DFT results

Formula; Space group; System; experiment; Theory; Result
Sr2Au4Ge3Si; P-4m2; -; -; r2SCAN meta-GGA; theoretical band gap with SOC 0.00 eV
BiPtInO6; P42nm; -; -; r2SCAN meta-GGA; theoretical band gap with SOC 0.00 eV
Ti8BiSb2; C2/m; -; -; r2SCAN meta-GGA; theoretical band gap with SOC 0.00 eV
CuAsTe; Pnma; -; -; HSE06 hybrid DFT; theoretical band gap with SOC 0.00 eV
HfNiRhAu; Pmmm; -; -; r2SCAN meta-GGA; theoretical band gap with SOC 0.00 eV
LaAu4In; F-43m; -; -; HSE06 hybrid DFT; theoretical band gap with SOC 0.00 eV
Sr2Rh4CuSn3; P-4m2; -; -; r2SCAN meta-GGA; theoretical band gap with SOC 0.00 eV
WCr3; Fm-3m; -; -; r2SCAN meta-GGA; theoretical band gap with SOC 0.00 eV
ordered RbHg0.5Zn1.5F6; P21/m; -; -; r2SCAN meta-GGA; theoretical band gap with SOC 0.00 eV
WRuIr2; Cmcm; -; -; r2SCAN meta-GGA; theoretical band gap with SOC 0.00 eV
AlSnPo; R-3m; -; -; HSE06 hybrid DFT; theoretical band gap with SOC 0.00 eV
Bi2GaO5; C2/c; -; -; HSE06 hybrid DFT; theoretical band gap with SOC 0.00 eV
Mg0.25Zn0.75Te; P63mc; random alloy; undoped Mg0.25Zn0.75Te (alloy, F-43m): band gap = 2.4 eV (UV-vis-NIR transmittance); HSE06 hybrid DFT; "theoretical band gap with SOC 2.22 eV; theoretical band-gap bowing 0.62 eV"
Sr7PbO8; Fm-3m; -; -; HSE06 hybrid DFT; theoretical band gap with SOC 3.63 eV
Bi23AuAl8O48; Pm; -; -; r²SCANh; "theoretical band gap with SOC 2.61 eV; density ρ 8.24 g/cm3; energy above the lowest-energy combination of other phases 95 meV/atom"
Pd6Ag3Sb; P21/m; -; -; HSE06 hybrid DFT; theoretical band gap with SOC 0.00 eV